| formula | space group | case | expt. | functional | volume [Å³ per atom] |
|---|---|---|---|---|---|
| MgO₄Ti₂ | I4₁/a, No. 88 | - | - | r2SCAN+U | 11.2 |
| AsN₂Pu₄Sb₂ | C2/m, No. 12 | - | - | DFT-r2SCAN | 23.1 |
| F₅NaW | C2/c, No. 15 | - | - | r2SCAN+U | 15.4 |
| Ag₂CdSe₄Si | Pmn2₁, No. 31 | - | - | DFT-r2SCAN | 25.7 |
| Ba8In6O17 | C2/m | - | - | DFT-r2SCAN | 17.7 |
| CoC₄O₄·4H₂O | C2/c, No. 15 | - | volume 9.44 Å³/atom (298 K, diffraction) | r2SCAN+U+rVV10 | 9.1 |
| AsCuO₃ | Pmma, No. 51 | - | - | r2SCAN+rVV10 | 12.2 |
| HfSn2SSe5 | P3m1 | -0.75% uniaxial strain along [1-100] | - | PET-OMat-S+D3(BJ) (machine-learned potential) | 24.8 |
| Ge₂S₂Se₄Te | C2, No. 5 | - | - | rVV10 | 24.6 |
| AgAu₂SnTe₄ | I4̄2m, No. 121 | - | - | r2SCAN+rVV10 | 31.5 |
| Mn₂Pd₉Zn | P4/mmm, No. 123 | - | - | DFT-r2SCAN | 14.7 |
| O₃₂Sb₇V₉ | P1̄, No. 2 | - | - | r2SCAN+U | 10.9 |